DFT results

Formula & Symmetry & System & Method & Remark & Highest zone-center phonon [cm-1] & experiment \\
\hline
Ba3SiO & Pnma & - & r2SCAN+rVV10 & without LO-TO splitting & 308 & - \\
monoclinic Cu$_2$Pd$_7$ & #12 & - & MACE-MPA-0 (machine-learned potential) & without LO-TO splitting & 198 & - \\
monoclinic AsCu$_2$PPt$_2$S$_4$ & #8 & at 4 GPa & PBEsol & without LO-TO splitting & 449 & - \\
tetragonal F$_5$GaK$_2$ & #123 & - & SG4 & without LO-TO splitting & 505 & - \\
triclinic BrIIn$_2$ & #2 & - & PET-OMat-S+D3(BJ) (machine-learned potential) & without LO-TO splitting & 198 & - \\
cubic La$_6$LuO$_2$Sc & #225 & -0.5% biaxial strain in the (001) plane & MACE-MPA-0 (machine-learned potential) & without LO-TO splitting & 276 & - \\
trigonal HfSSe & #156 & +1% biaxial strain in the (0001) plane & PET-OMAD-S+D3(BJ) (machine-learned potential) & without LO-TO splitting & 317 & - \\
tetragonal AsGa$_3$P$_2$ & #119 & -3% biaxial strain in the (001) plane, other dimensions held & r²SCAN & without LO-TO splitting & 401 & - \\
monoclinic Nb$_2$O$_8$ZnZr & #3 & - & r²SCAN & without LO-TO splitting & 832 & - \\
trigonal CdHgSe$_2$ & #156 & - & r2SCAN+rVV10 & without LO-TO splitting & 185 & - \\
YBiWO6 & P-31c & - & r²SCAN & has imaginary modes; without LO-TO splitting & 781 & - \\
cubic NbV$_4$Zr & #216 & -1% uniaxial strain along [111] & PBEsol & without LO-TO splitting & 311 & - \\
monoclinic In$_2$Se$_2$Te$_2$Zn & #5 & - & PBEsol & without LO-TO splitting & 196 & - \\
tetragonal Al$_2$GaN$_4$Sc & #111 & - & WC & without LO-TO splitting & 695 & - \\
tetragonal CO$_2$ & #136 & at 2 GPa & rVV10 & without LO-TO splitting & 2279 & CO2 (alpha-CO2 (cubic), Pa-3): highest zone-centre phonon = 2344 cm⁻¹ (film, 65 K, infrared transmission spectroscopy) \\
cubic CoRu$_7$ & #225 & - & PBEsol & without LO-TO splitting & 218 & - \\
rhombohedral B$_2$BiP & #160 & - & PET-OMAD-S (machine-learned potential) & without LO-TO splitting & 759 & - \\
rhombohedral AuBaIrNi & #160 & - & MACE-MPA-0 (machine-learned potential) & without LO-TO splitting & 196 & - \\
orthorhombic O$_4$Rb$_3$Sb & #44 & - & SevenNet-l3i5+D3(BJ) (machine-learned potential) & without LO-TO splitting & 729 & - \\
3R-NbSe2 & R3m & -0.5% uniaxial strain along [11-20] & optB88-vdW & without LO-TO splitting & 272 & - \\
Ag2CdSnSe2S2 & C2 & - & r2SCAN+rVV10 & without LO-TO splitting & 332 & - \\
tetragonal LaNRh$_2$Si$_2$ & #139 & +4.5% biaxial strain in the (100) plane, other dimensions held & HISS & without LO-TO splitting & 797 & - \\
orthorhombic AsPdSb & #31 & - & HSE06 & without LO-TO splitting & 236 & - \\
cubic BN & - & +2% biaxial strain in the (111) plane, other dimensions held & PBEsol & without LO-TO splitting & 1035 & unstrained BN (zinc blende, F-43m): highest zone-centre phonon = 1055 cm⁻¹ (UV Raman) \\
A15 AuTa$_3$ & - & +1% biaxial strain in the (001) plane, other dimensions held & HSE06 & without LO-TO splitting & 247 & - \\
rhombohedral Al$_3$As$_3$GaSb & #160 & -1.2% uniaxial strain along [1-100] & r²SCAN & without LO-TO splitting & 371 & - \\
trigonal BiO$_6$PtSb & #163 & - & r²SCAN & without LO-TO splitting & 667 & - \\
tetragonal CoNi$_2$ & #139 & +0.5% biaxial strain in the (001) plane & EAM (force field) & without LO-TO splitting & 263 & - \\
quartz-type AlAsO$_4$ & - & - & PBEsol & without LO-TO splitting & 992 & - \\
KTlIn2Cl4 & P2/m & on the lattice of RbTlIn2Cl4 & PBEsol & without LO-TO splitting & 145 & - \\
hexagonal AlAuHf & #187 & - & PET-OMat-S (machine-learned potential) & without LO-TO splitting & 317 & - \\
YZrCu2Ga2 & P-6m2 & - & HSE06 & without LO-TO splitting & 231 & - \\